Calculated properties

Cu1 O9 Sr3 Te2 (P-3m1) by r2SCAN meta-GGA → compression modulus 131 GPa
Hg2PBrCl (C2/m), S on Cl's site, in equilibrium with the phases into which the crystal would decompose by r2SCAN+rVV10 with HSE06 band edges → formation energy at the VBM for charge state +3 0.23 eV, formation energy at the VBM for charge state +2 0.55 eV, formation energy at the VBM for charge state +1 0.64 eV, formation energy at the VBM for charge state -1 2.13 eV
Ag1 Hf3 Mn2 (P4/mmm) by r2SCAN meta-GGA (remark: metallic, and in good metals electrons carry most of the heat) → bulk-to-shear modulus ratio 2.36, longitudinal sound velocity 4.28 km s⁻¹, transverse acoustic velocity 2.23 km s⁻¹, v<sub>m</sub> 2.49 km s⁻¹, Debye temperature T<sub>D</sub> 289 K, amorphous limit of the lattice thermal conductivity 0.74 W/m·K
O4 Rh1 Sr2 (I4<sub>1</sub>/acd) by r2SCAN meta-GGA → volumetric mass density 5.93 g cm⁻³, formation energy with respect to competing phases -17 meV/atom, crystal binding energy relative to isolated atoms 5.13 eV per atom, total density of states (TDOS) at E<sub>F</sub> 0.37 per eV per atom
Ga1 Ir1 Mg1 Ti1 (F-43m) by r2SCAN meta-GGA → compression modulus 162 GPa
As2 La2 Mn1 S2 Zn1 (P-4m2), +0.5% equibiaxial strain in (100) by PBEsol+DMFT → maximum PM-phase persistent d-shell moment 4.577 μB, maximum short-time (τ = 0) d-shell moment 4.627 μB
B1 Ca1 N1 Ru1 (P4/nmm) by r2SCAN meta-GGA → d<sub>NN</sub>(B–N) 1.37 Å, d<sub>NN</sub>(Ru–B) 2.31 Å, d<sub>NN</sub>(Ca–N) 2.41 Å
PaAs(100) [Fm-3m]/HgCdTe<sub>2</sub>(001) [P-4m2] [zincblende (100)] by r2SCAN+rVV10 → shortest nearest-neighbor distance across the interface 3.05 Å, interface dipole barrier -1.01 eV
TcPt3O6 (Cmmm), -3% biaxial strain in the (010) plane by rev-vdW-DF2 → density of states within about 0.2 eV of the Fermi energy 0.500 states/eV per atom, elastic strain energy 18.62 meV/atom, mean in-plane normal stress in the tension-positive convention -8.257 GPa
chalcopyrite CuGaS2 (I-42d) by r2SCAN meta-GGA → atomic volume 19 Å³ per atom; vs observed: volume = 18.72 Å³/atom (diffraction)
Y4ScRh5 (P4/mmm) by r2SCAN meta-GGA → unscreened free-carrier plasma energy ħω_p 4.59 eV, lowest-energy plasmon 10.82 eV, plasmonic quality factor −ε<sub>1</sub>/ε<sub>2</sub> at 633 nm 0.50, solar absorptivity of the opaque material 40 %, luminous transmittance of a 10 nm thick film 46 %, spectral width of the hyperbolic regime 0.00 eV
BaRhNbO6 (C2) by r2SCAN meta-GGA → d<sub>NN</sub>(Rh–O) 1.87 Å, d<sub>NN</sub>(Nb–O) 1.89 Å, d<sub>NN</sub>(Ba–O) 2.63 Å
Zn7Ga (I4/mmm) by r2SCAN meta-GGA → per-atom electron population of the occupied Zn(3d) states 10, band center ε_3d − E<sub>F</sub> of occupied Zn states -7.89 eV, per-atom electron population of the occupied Ga(4s) states 1.7, band center ε_4s − E<sub>F</sub> of occupied Ga states -6.59 eV, per-atom electron population of the occupied Ga(4p) states 3.4, band center ε_4p − E<sub>F</sub> of occupied Ga states -4.06 eV
Ti4Ag9C3 (R-3m) by GGA-PBEsol → bulk resistivity at room temperature 9 uOhm cm
Au2 Ga4 Mg3 (C2/m) by r2SCAN meta-GGA → mean Bader effective charge Q<sub>B</sub> of Mg 1.61 e, mean Bader effective charge Q<sub>B</sub> of Au -1.74 e, mean Bader effective charge Q<sub>B</sub> of Ga -0.34 e
SrIr2Ge2 (I4/mmm) by r2SCAN with spin–orbit coupling (remark: The undoped crystal's own electrons and holes change the coefficient by 10 μV/K or more up to 10²¹ per cm³ at 300 K, up to 10²¹ at 600 K and up to 10²¹ at 900 K, and the second set's often at heavier doping and lower temperature too. Those values, of which some even have their sign reversed, hang on the overlap, and on giving electrons and holes the same relaxation time. HSE06 gives these bands no gap) → thermopower S (undoped, T = 300 K) 0 μV/K, thermopower S (undoped, T = 600 K) -1 μV/K, thermopower S (undoped, T = 900 K) -2 μV/K
Bi1 O6 Sr2 Tm1 (P2<sub>1</sub>/c) by HSE06 hybrid DFT (remark: 4f levels left out) → computed direct band gap 4.00 eV, computed fundamental gap including spin–orbit effects 3.80 eV
ScH2Cl3 (P63/mmc) by r2SCAN+rVV10 → EFG tensor eigenvalue V<sub>zz</sub> for Sc -1.76 ×10²¹ V/m², EFG asymmetry (Sc) 0.00, magnitude of e²qQ/h at the Sc site 9.38 MHz, highest nuclear quadrupole resonance frequency of scandium 2.01 MHz, EFG tensor eigenvalue V<sub>zz</sub> for H 3.26 ×10²¹ V/m², EFG asymmetry (H) 0.00
Ni3 Sn1 (Pmmn) by optB88-vdW → density of states within about 0.4 eV of the Fermi energy 0.878 states/eV per atom
Mg4TeSe2S (P-4m2), Ag on Mg's site by the study of a defect (r2SCAN+rVV10, against HSE06's band edges, with one trapped carrier's self-interaction removed) → E<sub>f</sub>(defect) at E<sub>F</sub> = (E<sub>V</sub> + E<sub>C</sub>)/2 for the most favorable chemical potentials 0.68 eV
Mg1 S3 Zn2 (P3m1), in the unit cell of MgCd<sub>2</sub>S<sub>3</sub> by r2SCAN meta-GGA → lowest optical-branch frequency at the BZ center (negative for an imaginary mode) 42.09 cm⁻¹
Cl4 Cu1 Ga1 (P-42c), hole transport by HSE06 with spin–orbit coupling (remark: The holes are so heavy that they may hop rather than move in bands, which the calculation assumes) → Seebeck coefficient S at T = 600 K and doping concentration 1e+18 cm⁻³ 835 μV/K, Seebeck coefficient S at T = 600 K and doping concentration 1e+19 cm⁻³ 637 μV/K, Seebeck coefficient S at T = 600 K and doping concentration 1e+20 cm⁻³ 439 μV/K, Seebeck coefficient S at T = 600 K and doping concentration 1e+21 cm⁻³ 245 μV/K
Co9 Sc2 Zr1 (R-3m) by r2SCAN meta-GGA → magnetic moment on the scandium atom -0.40 μB, magnetic moment on the zirconium atom -0.46 μB
As2 Ba1 Fe2 (I4/mmm) by r2SCAN meta-GGA → magnetization M 0.0 μB/atom
S4 Se3 Si1 Y8 (R-3m) by r2SCAN meta-GGA (remark: metallic, and in good metals electrons carry most of the heat) → bulk-to-shear modulus ratio 1.67, longitudinal sound velocity 5.55 km s⁻¹, transverse acoustic velocity 3.20 km s⁻¹, v<sub>m</sub> 3.55 km s⁻¹, Debye temperature T<sub>D</sub> 374 K, amorphous limit of the lattice thermal conductivity 0.83 W/m·K
CdAl4As4S (R3m), holes by HSE06 with spin–orbit coupling → highest power factor normalised by the relaxation time at 300 K with a Seebeck coefficient of magnitude no less than 100 microvolts per K 2.5 ×10¹⁰ W/(m K² s), highest power factor normalised by the relaxation time at 600 K with a Seebeck coefficient of magnitude no less than 100 microvolts per K 12 ×10¹⁰ W/(m K² s)
Ga16 Ru7 Zr6 (Fm-3m) by r2SCAN meta-GGA → Fermi-level density of states 0.42 per eV per atom
Mn1 Ni3 Se6 (R3) by r2SCAN meta-GGA → ω<sub>p</sub> 1.57 eV, Fermi-surface rms average of v<sub>F</sub> 2.26 ×10⁵ m/s, ρ<sub>0λ</sub> product 49.7 ×10⁻¹⁶ Ω m², ħω_p,min 1.50 eV, maximum plasma energy ħω_p 1.71 eV, electrical resistivity times electron mean free path (ρ·λ) for transport along the best axis 44.0 ×10⁻¹⁶ Ω m²
Ag1 F6 K1 Rh1 (P312) by HSE06 hybrid DFT → largest absolute integrated magnetization in any Rh atomic sphere 0.62 μB
Cu2Au8In (C2/m) by r2SCAN meta-GGA → N(E<sub>F</sub>) with SOC 0.29 per eV per atom
SrCaLaBiO6 (Pc) by r2SCAN meta-GGA → magnitude of e²qQ/h at the Ca site 0.777 MHz, highest nuclear quadrupole resonance frequency of calcium 0.156 MHz, EFG tensor eigenvalue V<sub>zz</sub> for La -13.2 ×10²¹ V/m², EFG asymmetry (La) 0.61, magnitude of e²qQ/h at the La site 65.7 MHz, highest nuclear quadrupole resonance frequency of lanthanum 13.5 MHz
La2MoO6 (C2/c) by HSE06 hybrid DFT → computed energy gap 3.7 eV; vs observed: La2MoO6 (I-42m): band gap = 3.65 eV (powder, absorption edge from reflection spectrum)